Computed values

orthorhombic SnCaSr (#62)
functional: r2SCAN with HSE06 band edges
p type limit above valence band: -0.60 eV
n type limit below conduction band: -0.77 eV

MgNb2O6 (Pbcn), Mg vacancy, in the growth that favours it most
functional: r2SCAN with HSE06 band edges
remark: further charges may be stable
formation energy with Fermi level at valence band top (charge +3): 1.04 eV
formation energy with Fermi level at valence band top (charge +2): 1.79 eV
formation energy with Fermi level at valence band top (charge +1): 2.97 eV
formation energy with Fermi level at valence band top (charge 0): 4.39 eV

tetragonal SnAu$_{2}$Cu$_{2}$ (#127)
functional: r²SCAN
electrons per atom (filled shells, Sn 5p): 2.8
band centre from the Fermi level (filled shells, Sn 5p): -3.85 eV

BaPd2Ge (R-3m), (10-10) surface, 12.6 Å film
functional: r²SCAN
density of states within about 0.2 eV of the Fermi level: 0.522 states/eV per atom

tetragonal Zn$_{3}$Zr$_{5}$ (#123)
functional: r²SCAN
states at the Fermi level: 0.78 per eV per atom

orthorhombic Cu$_{2}$BaO$_{3}$ (#65), T = 600 K
functional: r²SCAN
median speed (heat carriers along the best direction): 2.4 km/s
median lifetime (heat carriers along the best direction): 2.4 ps

trigonal Li$_{2}$Mg$_{2}$Ca$_{3}$P$_{4}$ (#164)
functional: HSE06
computed smallest direct gap: 2.844 eV
median energy of the optical transitions: 5.035 eV

tetragonal PbLi$_{2}$SiS$_{4}$ (#121)
functional: r²SCAN
computed least direct gap: 2.70 eV
measured: band gap = 2.51 eV (tetragonal)

Al2SiO (I-42d), (110) surface, ending in Al over SiO
functional: r²SCAN
work function: 4.45 eV

MnGeP2 (I-42d), on the r2SCAN structure
functional: G0W0 from HSE06
computed least direct gap: 2.52 eV

YInSe2 (R-3m), Hf substituting for Y, 1 in 7
functional: LDA
remark: doubtful
net spin moment of the cell: 0.000 μB
largest spin moment on one atom: 0.000 μB

rutile germanium oxide (#136)
functional: r²SCAN
lattice constant a: 4.411 Å
lattice constant c: 2.870 Å
density: 6.224 g/cm³
mean distance to the nearest neighbour: 1.877 Å
shortest distance from Ge to its first shell of neighbours: 1.877 Å
longest distance from Ge to its first shell of neighbours: 1.909 Å
measured: a = 4.396 Å (298 K, X-ray powder diffraction), density = 6.24 g/cm³ (tetragonal)

trigonal Al$_{2}$MgSrGe$_{2}$ (#164)
functional: r²SCAN
mean interband ε2 from 800 to 2500 nm: 21

orthorhombic lanthanum ditelluride (#28), Te 3d, reference: NiTe2, in space group 164
functional: r²SCAN
binding energy from the Fermi level: 572.50 eV
binding energy shift: -0.12 eV
initial state part of the shift: -0.65 eV
screening part of the shift: 0.54 eV

K2Cu2CrTe4 (C2/m)
functional: r2SCAN+rVV10
mean Bader basin volume (K): 21.4 Å³
mean Bader basin volume (Cu): 14.8 Å³
mean Bader basin volume (Cr): 12.5 Å³
mean Bader basin volume (Te): 38.7 Å³

monoclinic ordered Rb$_{1.5}$K$_{0.5}$AgSb (#6)
functional: r2SCAN+rVV10
bulk over shear modulus: 2.29
longitudinal sound speed: 2.66 km/s
transverse sound speed: 1.40 km/s
mean sound speed: 1.56 km/s
Debye temperature: 141 K
minimum lattice thermal conductivity: 0.28 W/(m K)

glassy SiO$_{2}$–ZnO–Al$_{2}$O$_{3}$ (67 mol% SiO$_{2}$, 26.6 mol% ZnO, 6.4 mol% Al$_{2}$O$_{3}$)
functional: r2SCAN+rVV10
remark: a learned potential made the glass
Cahill-Pohl minimum thermal conductivity at 300 K: 0.97 W/(m K)
Cahill-Pohl minimum thermal conductivity at high temperature: 1.1 W/(m K)
longitudinal speed of sound: 5.25 km/s
transverse speed of sound: 3.06 km/s

rhombohedral stannic sulfide (#166), free-standing 2D crystal, 3L
functional: TASK
surface ionization energy: 7.26 eV
measured: SnS2 (P-3m1): surface ionisation energy = 6.44 eV (single crystal, 300 K, slight surface contamination, possible band bending, XPS)

monoclinic SiSeS (#14), Fe atom occupying a Si lattice site
functional: r2SCAN+rVV10 with HSE06 band edges
unpaired electrons (charge +1): 3
unpaired electrons (charge 0): 4
unpaired electrons (charge -1): 5
unpaired electrons (charge -2): 4

beta-plumbic oxide (#136), (110) slab, 3.5 Å slab
functional: HSE06
remark: doubtful
work function: 6.71 eV

SmMnO3 (Pnma)
functional: r2SCAN+U
Curie temperature without 4f moments: 132 K
mean field temperature without 4f moments: 210 K
Curie Weiss temperature without 4f moments: 210 K
magnon bandwidth: 57 meV
spin wave stiffness: 49 meV Å²
exchange stiffness: 1.3 pJ/m

tetragonal SnCd$_{2}$Se$_{4}$ (#82)
functional: r2SCAN+rVV10
lattice thermal conductivity in its best direction at 300 K by the Boltzmann equation in r2SCAN: 3.69 W/(m K)

DyVO4 (I41/a), (112) surface
functional: r²SCAN
surface energy: 1.07 J/m2

orthorhombic Al$_{6}$NiRhCo$_{4}$ (#44), -1% uniaxial strain parallel to [001]
functional: HSE06
net magnetic moment: 0.29 μB/atom